Simulation summary

Sc₃CdN (scandium cadmium nitride) (Pm3̄m) | GGA-PBE | formation energy per atom -0.99 eV per atom
Li-Al compound Li₃Al (P6₃/mmc), spin-unpolarized | r²SCAN | formation energy per atom -0.04 eV per atom
sodium hydride (NaH) (P6₃/mmc) | r²SCAN | formation energy per atom -0.25 eV per atom; vs experiment: NaH (Fm-3m): formation enthalpy -56.3 kJ/mol (at 298 K, from a table of selected values)
Bi₂AlCrO₆ (bismuth aluminum chromium oxide) (Pc) | r2SCAN+U | formation energy per atom -2.10 eV per atom
ruthenium tetraoxide (RuO₄) (I4̄3m), spin-unpolarized | r2SCAN+rVV10 | formation energy per atom -0.66 eV per atom; vs experiment: RuO4 (monoclinic, C2/c): formation enthalpy -240 kJ/mol (298 K)
WTeO5 (P4) | r²SCAN | formation energy per atom -1.66 eV per atom
Bi2ZnTiO6 (Pm) | r2SCAN+rVV10 | formation energy per atom -2.02 eV per atom
barium yttrium niobate (Ba₂YNbO₆) (Fm3̄m) | r²SCAN | formation energy per atom -3.40 eV per atom
Cu3HgS3 (P-4m2), no spin | r²SCAN | formation energy per atom -0.21 eV per atom
cupromolybdite (Cu₃Mo₂O₉) | r²SCAN | formation energy per atom -1.51 eV per atom
Rb2Mn5Te6 (Imm2) | GGA-PBE | formation energy per atom -0.43 eV per atom
K₃Au₃Sb₂ (potassium gold antimonide) (R3̄m) | r²SCAN | formation energy per atom -0.55 eV per atom
tetragonal BiOI (P4/nmm) | r²SCAN | formation energy per atom -1.05 eV per atom
PrFe₂Si₂ (praseodymium iron silicide) (I4/mmm) | GGA-PBE | formation energy per atom -0.60 eV per atom
B2 TmIn | r²SCAN | formation energy per atom -0.55 eV per atom
LaRh₄Si₆ (lanthanum rhodium silicide) (P6̄m2) | r²SCAN | formation energy per atom -0.71 eV per atom
BeZn₂S₃ (beryllium zinc sulfide) (P3m1) | PET-OMat-S+D3(BJ) (machine-learned potential) | formation energy per atom -0.92 eV per atom
RbCN (Pmmn) | r²SCAN | formation energy per atom -0.37 eV per atom; vs experiment: RbCN (Fm-3m): formation enthalpy -117 kJ/mol, or -0.404 eV/atom (298.15 K)
KEu2TaO5 (Immm) | GGA-PBE | formation energy per atom -2.75 eV per atom
TlSbSeS (F-43m) | GGA-PBE | formation energy per atom -0.32 eV per atom
KOs₂O₆ (potassium osmium oxide) (P4/mmm) | GGA-PBE | formation energy per atom -1.13 eV per atom
VSbO4 (Cmmm) | r²SCAN | formation energy per atom -2.05 eV per atom
Cs-Pd-Pb compound Cs₂PdPb₆ (P6̄2m) | r2SCAN+rVV10 | formation energy per atom -0.22 eV per atom
Ge₃As₂S₃ (Pmn2₁) | r2SCAN+rVV10 | formation energy per atom -0.21 eV per atom